DFT results

With DFT (PBEsol), we obtain for rhombohedral SrCu (#166) (-3% uniaxial strain along [0001], other dimensions held) a frequency of the lowest Γ-point optical mode (negative values denote imaginary frequencies) of 74.79 1/cm.

With PET-MAD, Reuss's bound at 300 K, on a structure that the potential relaxed and DFT didn't, we obtain for scheelite-type BaMoO$_{4}$ (#88) a bulk modulus B$_{0}$ of 59 GPa. In the lab, BaMoO4 (I41/a) shows a bulk modulus of 56 GPa (scheelite, high-pressure synchrotron powder X-ray diffraction).

Calculations on tetragonal LaRu$_{2}$As$_{2}$ (#139) with DFT (r2SCAN) yield a vibrational Helmholtz energy A$_{vib}$ at 50 K of 29 meV/atom, a vibrational Helmholtz energy A$_{vib}$ at 100 K of 24 meV/atom, a vibrational Helmholtz energy A$_{vib}$ at 200 K of 3 meV/atom, a vibrational Helmholtz energy A$_{vib}$ at 298 K of -29 meV/atom, a vibrational Helmholtz energy A$_{vib}$ at 600 K of -170 meV/atom and a vibrational Helmholtz energy A$_{vib}$ at 1000 K of -417 meV/atom.

With DFT (r2SCAN), we obtain for rhombohedral La$_{4}$Te$_{3}$S (#166) a formation energy of -1.97 eV atom⁻¹.

Calculations on orthorhombic MgTi (#67) with DFT (r2SCAN) yield an Im ε$_{inter}$ at ħω = 3 eV of 14 and an Im ε$_{inter}$ at ħω = 5 eV of 6.1.

With v2-sregTM, we obtain for Ag5Al4 (P-1) (+1.5% uniaxial strain along [001]) a density of electronic states g(E) within roughly 0.2 eV on either side of the Fermi level of 0.225 states/eV per atom.

With DFT (r2SCAN), we obtain for tetragonal La$_{5}$Ni$_{2}$Ge (#140) an electron occupation of the 4s subshell per germanium atom of 1.4, a mean energy of the filled germanium 4s states measured from the Fermi level of -8.00 eV, an electron occupation of the 4p subshell per germanium atom of 3.0 and a mean energy of the filled germanium 4p states measured from the Fermi level of -1.83 eV.

Calculations on rhombohedral K$_{3}$USb$_{3}$Se$_{8}$ (#166) with r2SCAN+rVV10 yield a principal EFG component V$_{zz}$ at the K site of -1.43 ×10²¹ V/m², a potassium electric field gradient (EFG) asymmetry parameter of 0.29, an absolute value of eQV_zz/h at the potassium nucleus of 2.09 MHz, a highest NQR transition frequency for K of 1.06 MHz, a principal EFG component V$_{zz}$ at the Sb site of 3.28 ×10²¹ V/m² and an antimony electric field gradient (EFG) asymmetry parameter of 0.88.

Calculations on Ruddlesden-Popper Sr2SnO4 (I4/mmm) with BEEF-vdW yield a calculated direct band gap of 2.915 eV. Experiment gives Sr2SnO4 (Cmce) an optical gap of 4.6 eV (roughly, at an unstated temperature, by optical absorption).

Calculations on tetragonal GaAl$_{2}$As$_{3}$ (#119) with DFT (r2SCAN) yield a calculated density of 4.223 g/cm³, a mean nearest-neighbour distance of 2.455 Å, a unit-cell edge length a of 4.016 Å, a length of lattice vector c of 16.99 Å and an average of the 4 shortest interatomic distances from the As site of 2.457 Å.

With r2SCAN, with independent particles, we obtain for hexagonal TbCdGa (#189) a k (film, λ = 248 nm) of 2.28 and a film refractive index at 248 nm of 1.51.

With DFT (r2SCAN), we obtain for tetragonal Nb$_{4}$CoSi (#124) a cell volume per atom of 15.9 Å3/atom.